{"formula": "AgPtH2Cl8", "sg": "No. 12", "xc": "HSE06", "maximum absolute site-projected moment within Ag spheres [μB]": 0.42, "maximum absolute site-projected moment within Cl spheres [μB]": 0.12}
{"formula": "Co2TeO3", "sg": "No. 15", "xc": "HSE06", "maximum absolute site-projected moment within Co spheres [μB]": 2.47}
{"formula": "hexagonal indium manganite", "sg": "No. 185", "xc": "HSE06", "maximum absolute site-projected moment within Mn spheres [μB]": 3.27, "experiment": "ordered moment 3.25 μB (for Mn, at 1.5 K, by neutron diffraction, on a powder)"}
{"formula": "miguelromeroite (Mn5(HAsO4)2(AsO4)2·4H2O)", "xc": "HSE06", "maximum absolute site-projected moment within Mn spheres [μB]": 4.27}
{"formula": "PaOTe", "sg": "P4/nmm", "xc": "HSE06", "maximum absolute site-projected moment within Pa spheres [μB]": 0.82}
{"formula": "La4CuZnRh2O12", "sg": "No. 2", "xc": "HSE06", "maximum absolute site-projected moment within Cu spheres [μB]": 0.79, "maximum absolute site-projected moment within Rh spheres [μB]": 0.60}
{"formula": "SrCo(SeO4)2", "sg": "R-3", "xc": "HSE06", "maximum absolute site-projected moment within Co spheres [μB]": 2.66}
{"formula": "KIr(HF2)F4", "sg": "P1", "xc": "HSE06", "maximum absolute site-projected moment within Ir spheres [μB]": 0.52}
{"formula": "RbK2CrO4", "sg": "No. 42", "xc": "HSE06", "maximum absolute site-projected moment within Cr spheres [μB]": 0.78}
{"formula": "Na3CaCe2S6", "sg": "No. 12", "xc": "HSE06", "maximum absolute site-projected moment within Ce spheres [μB]": 0.62}
{"formula": "BaPdF5", "sg": "C2/c", "xc": "HSE06", "maximum absolute site-projected moment within Pd spheres [μB]": 0.56}
{"formula": "Na2Ni(SeO4)2·2H2O", "sg": "No. 2", "xc": "HSE06", "maximum absolute site-projected moment within Ni spheres [μB]": 1.73}
{"formula": "Li2MnV(PO4)2F2", "sg": "P-1", "xc": "HSE06", "maximum absolute site-projected moment within Mn spheres [μB]": 3.37, "maximum absolute site-projected moment within V spheres [μB]": 1.52}
{"formula": "FeOsO4", "sg": "I41md", "xc": "HSE06", "maximum absolute site-projected moment within Fe spheres [μB]": 3.97, "maximum absolute site-projected moment within Os spheres [μB]": 1.29, "maximum absolute site-projected moment within O spheres [μB]": 0.14}
{"formula": "In2Cr3F8", "sg": "No. 2", "xc": "HSE06", "maximum absolute site-projected moment within Cr spheres [μB]": 3.15}
{"formula": "Cs2UI5Cl", "sg": "I4mm", "xc": "HSE06", "maximum absolute site-projected moment within U spheres [μB]": 1.92}
{"formula": "LiAgNpO5", "sg": "No. 15", "xc": "HSE06", "maximum absolute site-projected moment within Ag spheres [μB]": 0.41, "maximum absolute site-projected moment within O spheres [μB]": 0.19}
{"formula": "Ag6MgMo10O33", "sg": "No. 1", "xc": "HSE06", "maximum absolute site-projected moment within Mo spheres [μB]": 0.40}
{"formula": "Sr2FeTaO6", "sg": "No. 14", "xc": "HSE06", "maximum absolute site-projected moment within Fe spheres [μB]": 4.07}
{"formula": "brownmillerite-type Sr2Co2O5", "sg": "No. 46", "xc": "HSE06", "maximum absolute site-projected moment within Co spheres [μB]": 3.03, "maximum absolute site-projected moment within O spheres [μB]": 0.30, "experiment": "ordered moment 3.12 μB (for Co, give or take 0.13, the larger of two, on the octahedral site, at 10 K, by neutron diffraction, on a powder)"}
{"formula": "KVAsI6", "sg": "No. 149", "xc": "HSE06", "maximum absolute site-projected moment within V spheres [μB]": 2.67}
{"formula": "MnInCl2F", "sg": "No. 123", "xc": "HSE06", "maximum absolute site-projected moment within Mn spheres [μB]": 4.11}
{"formula": "Li3Sc2VO6", "sg": "No. 2", "xc": "HSE06", "maximum absolute site-projected moment within V spheres [μB]": 1.52}
{"formula": "CeCoSnH2", "sg": "P63/mmc", "xc": "HSE06", "maximum absolute site-projected moment within Co spheres [μB]": 1.17, "maximum absolute site-projected moment within Ce spheres [μB]": 0.93}